Simulation summary

When OsAl2 (space group I4/mmm) (gap: HSE06, wavelength: 589, thickness: 500) is calculated with r2SCAN, the computed Kane energy of the transition across the least direct gap is 0.25 eV.
We ran r2SCAN on Al4Co2Zn (space group I4/mmm) and found that its magnetic moment is 0.0 μB per atom.
We ran PBEsol on α-Sc and found that its volume is 24 Å³ per atom. In experiments on it, the volume is 24.81 Å³/atom (diffraction).
We ran r2SCAN+U on Fe3O4 (space group I41/amd) and found that its lead of parallel spins over the best other order is -104 meV per magnetic atom.
We ran HSE06 on YPaO4 (space group I41/amd) and found that its computed least direct gap is 4.75 eV.
We ran r2SCAN, static, by perturbation theory on H2KO4P (space group Fdd2) and found that its powder-averaged static d is 0.35 pm/V and its largest static d for like polarisations is 0.57 pm/V.
When AsGaHK (space group P3m1) is calculated with r2SCAN, the density is 3.62 g/cm³, the energy above competing phases is -37 meV/atom and the cohesive energy is 2.73 eV/atom.
When La2IrSi (space group Cmc21) is calculated with r2SCAN, the formation energy is -0.8 eV per atom.
When CsTlO (space group C2/m) is calculated with G0W0 from r2SCAN (with r2SCAN's spin-orbit coupling added), the computed least direct gap by G0W0 with spin-orbit coupling is 3.03 eV and the computed excess of the least direct gap over the band gap by G0W0 with spin-orbit coupling is 0.30 eV.
When Co2F7Rb (space group I41/amd) is calculated with r2SCAN+U, the magnetic moment is 0.0 μB per atom.
When Mn2SeS (space group P4/nmm) is calculated with r2SCAN, the computed least direct gap is 2.32 eV.
When Mo3Sn4Y2 (space group Immm) is calculated with r2SCAN (remark: the magnetic order is undecided), the magnetic moment is 0.1 μB per atom.
When BiMgTaO6 (space group P-421m) is calculated with r2SCAN, the density is 7.79 g/cm³, the energy above competing phases is 41 meV/atom and the cohesive energy is 5.47 eV/atom.
When RbLiS (space group P4/nmm) is calculated with PBEsol, the volume is 23 Å³ per atom. As measured, it has a volume of 23.67 Å³/atom (diffraction).
When NbSiZr (space group Pnma) is calculated with r2SCAN, the share of sunlight that a flat surface absorbs is 44 %, the plasmonic quality −ε1/ε2 at 450 nm is 0.00, the reflectance at 450 nm is 48 % and the contrast of the reflectance between polarisations at 450 nm is 4 points.
We ran PBEsol on rock-salt HfC (space group Fm-3m) and found that its phonon-limited resistivity at 300 K is 13 μΩ cm. In experiments on it, the resistivity is 45 μΩ cm (rock salt).
We ran r2SCAN on CaCdH (space group Cmcm) and found that its magnetic moment is 0.0 μB per atom.
We ran HSE06 on RbNaTa2O6 (space group Amm2) and found that its computed band gap is 3.8 eV.
We ran r2SCAN on MgO4Pr2 (space group Cmce) and found that its density is 6.57 g/cm³ and its energy above competing phases is 35 meV/atom.
When BBrMg2N2 (space group C2/m) is calculated with r2SCAN, the density is 2.67 g/cm³, the energy above competing phases is 70 meV/atom and the cohesive energy is 4.62 eV/atom. Measurements on BBrMg2N2 (monoclinic) find a density of 3.004 g/cm³ (powder, X-ray density).
When Th2Mn3Os (space group P63/mmc) is calculated with r2SCAN, the magnetic moment is 0.0 μB per atom.
When Sm4MnNi3Si4 (space group Pm) is calculated with LDA, the formation energy is -0.7 eV per atom.
We ran r2SCAN on CdO6Sb2 (space group P-31m) (temperature: 300, carriers: electrons, doping: 19) and found that its electrons' deformation potential is 7.0 eV, its electronic permittivity, as AMSET was given it is 3.8, its static permittivity, as AMSET was given it is 10.1, its polar phonon's effective energy is 47 meV and its longitudinal modulus, as AMSET was given it is 201 GPa.
We ran r2SCAN on Bi4SrY3 (space group Pm-3m) and found that its share of sunlight that a flat surface absorbs is 61 %, its plasmonic quality −ε1/ε2 at 633 nm is 0.00 and its reflectance at 633 nm is 33 %.
When 20 µm of 3C-AlGaN2, doped to 1.4e16 cm⁻³ is calculated with PBE bands corrected to HSE06 with PBE electron-phonon scattering, in an energy-diffusion equation, the field at which electrons ionise 10⁴ times per cm is 3.75 MV/cm.
We ran r2SCAN on Br2Zn (space group P41212) and found that its formation energy is -1.0 eV per atom. When Br2Zn (I41/acd) is measured, the formation enthalpy is -77 kcal/mol (298 K).
When FO4ScW (space group C2/c) is calculated with r2SCAN, the computed band gap is 4.8 eV.
We ran r2SCAN+rVV10 on Ag2BaSe4Sn (space group I222) and found that its density is 5.89 g/cm³, its energy above competing phases is -26 meV/atom and its cohesive energy is 3.72 eV/atom. Experiment gives it a density of 5.88 g/cm³ (orthorhombic, calculated from X-ray cell).
When CaGeN2 (space group I-42d) is calculated with HSE06, the computed least direct gap is 4.06 eV.
When O3ScY (space group P3m1) (under an applied pressure of 10 GPa) is calculated with SevenNet-0 (machine-learned potential), the lowest optical phonon at the zone centre (negative if imaginary) is 155.6 cm⁻¹.
We ran DD-r2SCANH with spin-orbit coupling on LaS3Sc (space group Cmcm) and found that its excess of the least direct gap over the band gap by DD-r2SCANH is 0.58 eV.
We ran r2SCAN on Mg2PtY (space group Fm-3m) and found that its magnetic moment is 0.0 μB per atom.